Ba₂CoFeO₆ [P3̄m1] | r2SCAN+U | maximum magnetic moment on an individual atom: 2.60 μ_B | μ_0M_s: 0.00 T | energy by which FM order is favored over the best competing order: -4 meV per magnetic atom
Mn₃Ni₄Ga [P4/mmm] | DFT (r2SCAN) | maximum magnetic moment on an individual atom: 3.76 μ_B | μ_0M_s: 1.70 T | absolute DOS spin polarization at EF: 11 % | energy by which FM order is favored over the best competing order: 41 meV per magnetic atom
Co₃IrBe₄ [Cmmm] | DFT (PBE) | maximum magnetic moment on an individual atom: 0.46 μ_B | μ_0M_s: 0.21 T | absolute DOS spin polarization at EF: 55 % | energy by which FM order is favored over the best competing order: 11 meV per magnetic atom
NbMnSb [F4̄3m] | DFT (r2SCAN) | maximum magnetic moment on an individual atom: 2.16 μ_B | μ_0M_s: 0.21 T | absolute DOS spin polarization at EF: 100 %
Ni5Sb [P-62m] | DFT (r2SCAN) (remark: the magnetic order is undecided) | maximum magnetic moment on an individual atom: 0.43 μ_B | μ_0M_s: 0.00 T | absolute DOS spin polarization at EF: 0.0 % | energy by which FM order is favored over the best competing order: -1.6 meV per magnetic atom
Rb3MnBr5 [Cmcm] | r2SCAN+rVV10 | maximum magnetic moment on an individual atom: 4.36 μ_B | μ_0M_s: 0.00 T | energy by which FM order is favored over the best competing order: -55 meV per magnetic atom
SrMnTc₂O₆ [P4₂/nmc] | r2SCAN+U | maximum magnetic moment on an individual atom: 4.20 μ_B | μ_0M_s: 0.00 T | energy by which FM order is favored over the best competing order: -184 meV per magnetic atom
NiMn₂F₆ [R3] | r2SCAN+U | maximum magnetic moment on an individual atom: 4.22 μ_B | μ_0M_s: 0.78 T | energy by which FM order is favored over the best competing order: -25 meV per magnetic atom
ThCo₂B₆ [Immm] | DFT (r2SCAN) | maximum magnetic moment on an individual atom: 0.51 μ_B | μ_0M_s: 0.16 T | absolute DOS spin polarization at EF: 3 % | energy by which FM order is favored over the best competing order: 7 meV per magnetic atom
TlMo6S8 [R-3] | DFT (r2SCAN) (remark: the magnetic order is undecided) | maximum magnetic moment on an individual atom: 0.10 μ_B | μ_0M_s: 0.05 T | absolute DOS spin polarization at EF: 20 % | energy by which FM order is favored over the best competing order: 0.0 meV per magnetic atom
manganese aluminum [P4/nmm] | DFT (PBE) | maximum magnetic moment on an individual atom: 0.99 μ_B | μ_0M_s: 0.00 T | absolute DOS spin polarization at EF: 0.0 % | energy by which FM order is favored over the best competing order: -12 meV per magnetic atom; vs measured: MnAl (L1_0, P4/mmm): saturation magnetisation = 0.704 T; MnAl (τ, P4/mmm): ordered moment = 1.94 μB (for Mn)
ReCl4 [C2] | r2SCAN+rVV10 | maximum magnetic moment on an individual atom: 1.26 μ_B | μ_0M_s: 0.00 T | energy by which FM order is favored over the best competing order: -58 meV per magnetic atom
KMn₃AsTe₂ [C2/m] | DFT (r2SCAN) | maximum magnetic moment on an individual atom: 4.19 μ_B | μ_0M_s: 0.00 T | energy by which FM order is favored over the best competing order: -368 meV per magnetic atom
CsK₂FeF₆ [F4̄3m] | r2SCAN+U (remark: the magnetic order is undecided) | maximum magnetic moment on an individual atom: 4.09 μ_B | μ_0M_s: 0.33 T | energy by which FM order is favored over the best competing order: 0.0 meV per magnetic atom
EuAl2H8 [C2/m] | DFT (r2SCAN) (remark: the magnetic order is undecided) | maximum magnetic moment on an individual atom: 6.70 μ_B | μ_0M_s: 0.61 T | absolute DOS spin polarization at EF: 100 % | energy by which FM order is favored over the best competing order: 2 meV per magnetic atom
CoNi3N [Pm-3m] | DFT (r2SCAN) | maximum magnetic moment on an individual atom: 2.07 μ_B | μ_0M_s: 0.72 T | absolute DOS spin polarization at EF: 69 % | energy by which FM order is favored over the best competing order: 104 meV per magnetic atom
BaV₂OF₆ [Cc] | DFT (r2SCAN) | maximum magnetic moment on an individual atom: 1.49 μ_B | μ_0M_s: 0.36 T | energy by which FM order is favored over the best competing order: 2 meV per magnetic atom
Ti3O5 [Immm] | r2SCAN+rVV10 | maximum magnetic moment on an individual atom: 0.36 μ_B | μ_0M_s: 0.00 T | absolute DOS spin polarization at EF: 0.0 % | energy by which FM order is favored over the best competing order: -12.1 meV per magnetic atom
Sc₂MnIr [Fm3̄m] | DFT (r2SCAN) | maximum magnetic moment on an individual atom: 4.07 μ_B | μ_0M_s: 0.65 T | absolute DOS spin polarization at EF: 9 % | energy by which FM order is favored over the best competing order: 31.1 meV per magnetic atom
MnCo₂As [Cmcm] | DFT (r2SCAN) | maximum magnetic moment on an individual atom: 3.64 μ_B | μ_0M_s: 1.68 T | absolute DOS spin polarization at EF: 2 % | energy by which FM order is favored over the best competing order: 14 meV per magnetic atom
LaCo₃Ni₂ [Cmmm] | DFT (r2SCAN) | maximum magnetic moment on an individual atom: 1.82 μ_B | μ_0M_s: 0.71 T | absolute DOS spin polarization at EF: 65 % | energy by which FM order is favored over the best competing order: 19 meV per magnetic atom
Cs₂MnSe₂ [Ibam] | DFT (PBE) | maximum magnetic moment on an individual atom: 3.99 μ_B | μ_0M_s: 0.00 T | energy by which FM order is favored over the best competing order: -186 meV per magnetic atom
Sr₂Mn₃P₂S₂ [P4/nmm] | r2SCAN+rVV10 | maximum magnetic moment on an individual atom: 3.78 μ_B | μ_0M_s: 0.00 T | absolute DOS spin polarization at EF: 0.0 % | energy by which FM order is favored over the best competing order: -492 meV per magnetic atom
CoTiO3 [R-3] | r2SCAN+U | maximum magnetic moment on an individual atom: 2.59 μ_B | μ_0M_s: 0.00 T | energy by which FM order is favored over the best competing order: -3 meV per magnetic atom; vs measured: ordered moment = 3.08 μB (for Co, at 1.5 K, by neutron diffraction, on a powder)